DFT results

Task: estimate the r2SCAN+U result for BaBe2CoF8 (C2/m).
Answer: energy of formation -3.41 eV per atom

Task: estimate the MACE-MPA-0 (machine-learned potential) result for fct iron platinum.
Answer: energy of formation -0.23 eV per atom
Experimentally, it has a formation enthalpy of -45.9 kJ/mol, or -0.238 eV per atom.

Q: What does r²SCAN give for Y2MnScS6 (P21/c)?
A: The energy of formation is -1.95 eV per atom.

Q: What does r²SCAN give for Pt5AlSb (P4/mmm)?
A: The energy of formation is -0.57 eV per atom.

Task: estimate the vdW-DF2 result for Ni2VGa (Fm-3m).
Answer: energy of formation -0.16 eV per atom

Task: estimate the r²SCAN result for MgRh2Al2 (P4/mbm).
Answer: energy of formation -0.86 eV per atom

Q: What does vdW-DF2 give for Cs2ZnGe3S8 (P21/c) (remark: it relaxed far from the starting structure)?
A: The energy of formation is -0.79 eV per atom.

Q: What does r²SCAN give for Sn2Ta2O7 (P21)?
A: The energy of formation is -2.40 eV per atom.